Simulation summary

Ge4SiS6 (Cc) by r2SCAN + spin-orbit coupling -> undoped electrical conductivity over relaxation time at 900 K 0.00020 ×10¹⁸ per Ω m s
Ca3CuZn3 (C2/m) by r2SCAN -> enthalpy of formation -0.2 eV/atom
zircon-type hafnium(IV) silicate, -2% equibiaxial strain in (110) by HSE06 -> wavenumber of the lowest-lying optical phonon at the Brillouin zone centre (negative if imaginary) 136.9 cm^-1
Rb2K3PuO6 (C2/m) by r2SCAN -> net magnetic moment μ 0.1 μB per atom
Y2PdPt3Ga2 (P3m1) by r2SCAN -> density of states at the Fermi energy including spin-orbit interaction 0.50 per eV per atom
Na3ScF7 (Cm) by r2SCAN -> enthalpy of formation -3.1 eV/atom
Mg(H2PO4)2·4H2O (P-1), holes by HSE06 + spin-orbit coupling (remark: The holes are so heavy that they may hop rather than move in bands, which the calculation assumes) -> Seebeck coefficient at 600 K and a carrier concentration of 1e+18 cm⁻³ 771 μV K⁻¹, Seebeck coefficient at 600 K and a carrier concentration of 1e+19 cm⁻³ 572 μV K⁻¹, Seebeck coefficient at 600 K and a carrier concentration of 1e+20 cm⁻³ 374 μV K⁻¹, Seebeck coefficient at 600 K and a carrier concentration of 1e+21 cm⁻³ 171 μV K⁻¹
Sr2ScRuO6 (C2/m) by B3LYP (remark: not the ground state) -> calculated maximum gap around the Fermi energy 2.079 eV, calculated electronic gap between occupied and empty levels 2.079 eV, maximum atom-resolved spin moment 1.807 μB; vs experimental value: Sr2ScRuO6 (P21/c): ordered moment 1.97 μB (for Ru, 3 K, neutron powder diffraction)
olivine-type LiScSiO4, valence-band holes by HSE06 + spin-orbit coupling -> Seebeck coefficient at 900 K and a carrier concentration of 1e+18 cm⁻³ 823 μV K⁻¹, Seebeck coefficient at 900 K and a carrier concentration of 1e+19 cm⁻³ 624 μV K⁻¹, Seebeck coefficient at 900 K and a carrier concentration of 1e+20 cm⁻³ 426 μV K⁻¹, Seebeck coefficient at 900 K and a carrier concentration of 1e+21 cm⁻³ 225 μV K⁻¹
Ti3TaO8 (P1) by r2SCAN+U shifted to the HSE06 gap -> refractive index in the long-wavelength limit 2.44, ε_inf 5.94, refractive index n (λ = 589 nm) 2.25, static electronic birefringence 0.137, birefringence at 589 nm 0.280, E_onset (direct absorption, α = 1/μm) 1.50 eV
RuRh3 (Pm-3m) by r2SCAN -> mean density of states in a window of roughly ±0.4 eV centred on EF 1.225 states/eV per atom, Voigt–Reuss–Hill shear modulus 180.7 GPa, E_VRH 450.8 GPa, maximum zone-centre vibrational frequency of the computational cell 219.2 cm^-1, enthalpy of mixing ΔH_mix with respect to pure Fm-3m rhodium and Fm-3m ruthenium 9.833 meV per atom, VRH Poisson's ratio 0.247
Sr2CoSbO6 (P2_1/c) by HSE06 -> calculated direct band gap 2.84 eV, calculated Eg (with SOC) 2.80 eV
Ca2Ir2Ga (C2/c) by r2SCAN -> unscreened free-carrier plasma energy ħω_p 2.69 eV, smallest principal Drude plasma energy ħω_p 2.38 eV, lowest volume plasmon energy Ep 11.83 eV, solar absorptance αs (opaque) 52 %, VLT (10 nm film) 30 %, bandwidth of hyperbolic dispersion 0.00 eV
ordered Ga0.2Al0.8Sb (Imm2), T/K = 300 by r2SCAN+rVV10 -> lattice thermal conductivity κL 37 W m-1 K-1, isotopically pure lattice thermal conductivity 38 W m-1 K-1, lattice thermal conductivity at a grain size of 100 nm 9.4 W m-1 K-1, lattice thermal diffusivity αL 28 mm²/s, isochoric heat capacity Cv 1.31 MJ/(m³ K), mode-heat-capacity-weighted average anharmonic linewidth as a percentage of frequency 0.33
AgCuAl2Te4 (I-4), valence-band holes by HSE06 + spin-orbit coupling -> Seebeck coefficient at 300 K and a carrier concentration of 1e+18 cm⁻³ 456 μV K⁻¹, Seebeck coefficient at 300 K and a carrier concentration of 1e+19 cm⁻³ 268 μV K⁻¹, Seebeck coefficient at 300 K and a carrier concentration of 1e+20 cm⁻³ 113 μV K⁻¹, Seebeck coefficient at 300 K and a carrier concentration of 1e+21 cm⁻³ 37 μV K⁻¹
CaIn2Bi2 (P6_3/mmc) by r2SCAN -> cell length a 4.606 Å, cell parameter along the c axis 18.71 Å, mass density 6.641 g/cm³, mean nearest-neighbour distance 2.973 Å